Computed values

BaSrScSbO6 [R3, no. 146] / GW (G₀W₀@r2SCAN) / calculated energy band gap 6.17 eV
HgZn3S4 [P3m1, no. 156], biaxially strained by +1% in the (0001) plane / GLLB-SC / calculated energy band gap 1.90 eV
ZrVBr6 [P-31m, no. 162] / HSE06 / calculated energy band gap 2.44 eV
Sn3O4F4 [P2/c, no. 13] / DD-RSH-CAM with spin-orbit coupling / calculated energy band gap 6.33 eV
Pb2FeNbO6 [Fm-3m, no. 225], ε_[110] = +2.4%, uniaxial / PBEsol (remark: not the ground state) / calculated energy band gap 0.00 eV; vs measured: unstrained PbFe0.5Nb0.5O3 (perovskite, Cm): band gap = 2.55 eV (powder, UV-Vis spectroscopy)
Sc4TiN5 [Immm, no. 71] / PBEsol / calculated energy band gap 0.00 eV
RbKAu2SeS [Amm2, no. 38], biaxially strained by -1% in the (001) plane / TPSSh / calculated energy band gap 2.62 eV
Li4Y3AsS8 [R-3m] / HSE06 / calculated energy band gap 2.62 eV